First-principles data

Formula; Space group; System; observed; Method; Result
LuCuW2O8; P-1; -; -; a learned potential, quasi-harmonic to first order, on a structure that the potential relaxed and DFT didn't; "mean linear thermal expansion at 300 K by a learned potential 2.2 10⁻⁶/K; mean linear thermal expansion from 300 to 1000 K by a learned potential 3.1 10⁻⁶/K; mean Grüneisen parameter at 300 K by a learned potential 0.25; thermal pressure coefficient at 300 K by a learned potential 0.62 MPa/K"
Al2CS; R3m; +2% uniaxial strain along [11-20]; -; optB86b-vdW; "energy relative to the unstrained cell 3.501 meV/atom; uniaxial stress, positive in tension 3.606 GPa"
CoThI5F; P1; -; -; the learned potential PET-OMat, at its own relaxed structure and not DFT's; volume, as a learned potential alone relaxes it 43.80 Å³ per atom
KAgCaF6; R-3; -; -; r2SCAN meta-GGA; computed least direct gap 1.55 eV
ordered Rb0.5Na0.5N3; I4/mcm; -; -; r2SCAN meta-GGA; "density 2.21 g/cm³; energy above competing phases 38 meV/atom; cohesive energy 3.94 eV/atom"
RbAg; Pm-3m; -; -; GGA-PBE; "density 3.96 g/cm³; energy above competing phases 103 meV/atom; cohesive energy 1.55 eV/atom; states at Fermi level 0.134 per eV per atom"
EuAuAl; Pnma; -; -; r2SCAN meta-GGA; "density 9.31 g/cm³; energy above competing phases -12 meV/atom; cohesive energy 3.80 eV/atom; states at Fermi level 0.66 per eV per atom"
YSbTe2; P4/mmm; -; -; r2SCAN+D4; formation energy -0.72 eV per atom
LuHSe; P4/nmm; -; -; r2SCAN+rVV10; formation energy -1.47 eV per atom
Sc2IrIn; P4/mmm; -; -; anisotropic Eliashberg theory in PBEsol; superconducting temperature by anisotropic Eliashberg theory 0.0 K
cubic columbium carbide; -; at 3 GPa; NbC (Fm-3m) at ambient pressure: volume = 11.16 Å³/atom (diffraction); RPBE; volume 11.3 Å³ per atom
NiAs-type PtSn; P63/mmc; -1.2% biaxial strain in the (0001) plane; -; GGA-PBEsol; "resistivity from phonons at 300 K (in the basal plane) 6.213 μΩ cm; resistivity from phonons at 300 K (along c) 13.58 μΩ cm; electron-phonon coupling constant λ 0.347; electrons' mean free path at 300 K 14.30 nm"